Simulation summary

formula  symmetry  functional  mean atomic volume [Å3/atom]  experiment
Ba3Ir  P63/mcm  r²SCAN  51.3  -
BaGe2S5  Fd-3m  r²SCAN+rVV10  26.0  volume = 25.84 Å³/atom (diffraction)
Ca(N2H4)2(BH4)2  C2/m  r²SCAN+rVV10  7.8  -
Tl2ZrI4Br2  C2/m  r²SCAN+rVV10  36.7  -
LaMg3Al2  Immm  r²SCAN  24.4  -
sodium hexafluoroantimonate (NaSbF6)  Fm-3m  r²SCAN+rVV10  17.6  volume = 17.13 Å³/atom (diffraction)
Co2Pt2O7  Fd-3m  r²SCAN+U  10.4  -
BiScS3  Pnma  r²SCAN+rVV10  23.2  -
GaSBr  Pmn21  r²SCAN+rVV10  25.3  -
TaW4Cr4  I4/mmm  MACE-MPA-0 (machine-learned potential)  14.4  -
BaAgNiAl5  Imm2  r²SCAN  19.4  -
HfMoSn4  I4/mcm  r²SCAN  22.7  -